Simulation summary

| Formula | Symmetry | Case | Method | Remark | Result | expt. |
|---|---|---|---|---|---|---|
| Sc5Li3Te8 | R-3m | - | r2SCAN+rVV10 | - | computed band gap 0.00 eV | - |
| In4CdAs4Se | R3m | (11-20) surface, top layer In4CdAs4Se, then In4CdAs4Se, from the bulk band edges | r2SCAN+rVV10 | - | surface ionization energy 5.11 eV | - |
| orthorhombic TaBiO4 | - | - | RPBE | - | ε_s 48.2 | TaBiO4 (phase not stated): static permittivity = 43.5 (ceramic, at microwave frequency) |
| In2Mg2Se4S | P-3m1 | - | r2SCAN+rVV10 | - | Λ_50 at 300 K (phonon BTE, r2SCAN) 25.1 nm; r2SCAN BTE 4ph share of heat-carrying phonon scattering at T = 300 K 18.2 % | - |
| SiP | P-3m1 | - | r2SCAN+D3(BJ) | - | volume per atom 20.4 Å³/atom | SiP (Cmc21): volume = 20.64 Å³/atom (293 K, diffraction) |
| PdNdKO3 | C2/m | - | r²SCAN | - | density of states effective mass for electrons 2.6 mₑ; conduction-band effective DOS at 300 K 1.1e+20 cm⁻³; energy difference between the first and second conduction bands 0.10 eV; effective mass of a hole (m*_h) 3.0 mₑ; density-of-states mass m_d* for holes 8.8 mₑ; N_v at 300 K 6.5e+20 cm⁻³ | - |
| scheelite-type BaWO4 | I41/a | - | strained cells' levels (r2SCAN, without spin-orbit coupling) | - | deformation potential E_def of the valence band 0.9 eV | - |
| Sr8Pd2Au | C2/m | - | r²SCAN | - | electronic density of states at the Fermi level N(E_F) 0.64 per eV per atom | - |
| beta-GaSe | P63/mmc | [11-20] axis strained uniaxially by -2% | rev-vdW-DF2 | - | strain-induced change in total energy 2.851 meV atom⁻¹; axial stress under uniaxial loading (tensile positive) -1.778 GPa | - |
| Sn2TiO4 | P42/mbc | - | r²SCAN | - | frequency ω of the strongest infrared-active mode 405 cm-1; maximum IR mode intensity 3267 km/mol; infrared intensity sum 9764 km/mol; highest polar longitudinal optical phonon frequency 645 cm-1 | - |
| CuC10N2H8Cl4 | P-1 | - | r2SCAN+rVV10 | - | Cu quadrupolar coupling magnitude 52.5 MHz; highest Cu NQR frequency 26.3 MHz | - |
| GaMn3Ti2 | P63/mmc | - | r²SCAN | With all its spins parallel, the crystal lies 194 meV per spin above this order in r2SCAN, which is far more than in the model. So its spins don't follow the model, and none of these values can be relied on | avg. spin mag. moment per Mn integration sphere 2.92 μB | - |
| C17H13AgClN3S | P-1 | - | r2SCAN+rVV10 | - | volume per atom 10.5 Å³/atom | - |
| In2C3Te3 | P-3m1 | - | HSE06 | - | computed minimum direct band gap 0.10 eV | - |
| Al2GaScInN5 | Cm | - | GGA-PBEsol | - | lowest Γ-point phonon frequency excluding acoustic modes (imaginary reported as negative) 100.4 cm-1; mean electronic dielectric constant ε_∞ 6.011; directionally averaged long-wavelength refractive index 2.452 | - |
| TiNiSn | Pnma | - | r²SCAN | - | product of resistivity and electron mean free path along the least favourable axis 26.8 ×10⁻¹⁶ Ω m² | - |